cubic Th4GeAs3 [#221] by r2SCAN meta-GGA => resistivity at 300 K of a square wire 8 nm wide in r2SCAN 30.4 μΩ cm
rhombohedral CaCN2 [#166], P = 2 GPa by GGA-PBEsol => hole mass (harmonic mean over directions) 0.800 m_e, shear modulus (Hill average) 15.76 GPa, Young's modulus (Hill average) 44.49 GPa, elastic constant C11 111.4 GPa, elastic constant C12 46.04 GPa
Li2YBiI6 [P21/m] by r2SCAN meta-GGA => volume 37.4 Å³/atom
hexagonal La2O2S by HSE06 hybrid DFT => volume 19.7 Å³/atom; vs measured: volume = 19.70 Å³/atom (diffraction)
orthorhombic KNaS [#62] by r2SCAN meta-GGA => density 2.09 g/cm³, energy above competing phases -27 meV/atom, cohesive energy 2.92 eV/atom
monoclinic Li6AlCrO4F4 [#10] by r²SCAN+U => largest atomic moment 2.40 μB, magnetisation 0.00 T, lead of parallel spins over the best other order -41 meV per magnetic atom
MoSeS [P3m1] by r²SCAN+rVV10, harmonic => lowest optical phonon at Γ (negative if imaginary) by r2SCAN 147 cm⁻¹, highest phonon at Γ without the LO shift by r2SCAN 384 cm⁻¹, lowest phonon among the waves that double the cell (negative if imaginary) by r2SCAN -239 cm⁻¹, frequency of the most imaginary phonon by r2SCAN with dispersion forces (negative, or 0 if there is none) -239 cm⁻¹, top of the phonon spectrum by r2SCAN 386 cm⁻¹; vs measured: MoSeS (Janus 2H-type monolayer, P3m1): highest zone-centre phonon = 441 cm⁻¹ (monolayer, 298 K, Raman)
Ge in Si(001) at −3% strain under Br at Δμ = −0.6 eV by r2SCAN meta-GGA => surface energy 1.00 J/m², clearing potential -1.01 eV, mean surface stress -0.00398 N/m, distance to a phase boundary 0.38 eV, segregation energy -0.0270 eV